Calculated properties

tetragonal intermetallic TaMo₅ (space group P4/mmm) by TPSS -> density of states within about 0.4 eV of the Fermi level 0.557 states/eV per atom
Cs2SiF6 (space group P-3m1) by r²SCAN -> density 4.31 g/cm³, energy above competing phases 15 meV/atom, cohesive energy 4.65 eV/atom
tetragonal ordered Ge₀.₂₅Si₀.₇₅ (space group P4̄m2) by LAK -> computed smallest direct gap 1.280 eV
kotulskite (PdTe) (space group P63/mmc), -1.2% uniaxial strain along [0001] by GGA-PBEsol -> resistivity at 300 K 20.8 μΩ cm [measured: unstrained PdTe (NiAs-type hexagonal, P63/mmc): resistivity 61.7 μΩ cm (single crystal, 300 K, four-probe resistivity)]
tetragonal LiCoNi₂N (lithium cobalt nickel nitride) (space group P4/mmm) by r²SCAN -> net magnetic moment 0.49 μB per atom
monoclinic NiVO(PO₄) (space group C2/m) by r2SCAN+U -> density 4.19 g/cm³, energy above competing phases 13 meV/atom
rutile magnesium difluoride by GGA-PBEsol -> density 3.143 g/cm³, mean distance to the nearest neighbour 1.989 Å, lattice constant a 4.637 Å, lattice constant c 3.063 Å, mean distance from the Mg site to its 6 nearest neighbours 1.998 Å [measured: density 3.18 g/cm³ (Irtran-1), a = 4.621, c = 3.05 Å (sellaite, rutile type, 291 K, X-ray diffraction)]
tetragonal K₂TeI₄ (space group P4/mmm) by r2SCAN+rVV10 -> lowest optical vibration at Γ 27 cm⁻¹, highest vibration at Γ, with the longitudinal shift 166 cm⁻¹
tetragonal YGaN₂ (yttrium gallium nitride) (space group P4̄m2) by optB88-vdW -> mean electron effective mass 0.21 electron masses
rhombohedral yttrium hypocarbide (space group R3̄m), (0001) in-plane biaxial strain of +4.5% by GGA-PBEsol -> lattice constant a 3.722 Å, lattice constant c 17.91 Å, density 4.401 g/cm³, mean distance to the nearest neighbour 2.514 Å, shortest distance from Y to its first shell of neighbours 2.514 Å, longest distance from Y to its first shell of neighbours 2.514 Å [measured: unstrained Y2C (R-3m): a = 3.625, c = 17.964 Å (diffraction)]
CaNi2Al3 (space group P6/mmm) by r2SCAN+rVV10 -> volume 16.0 Å³ per atom
triclinic PtSc₆Br₁₀ (platinum scandium bromide) (space group P1̄) by r2SCAN+rVV10 -> formation energy -1.75 eV per atom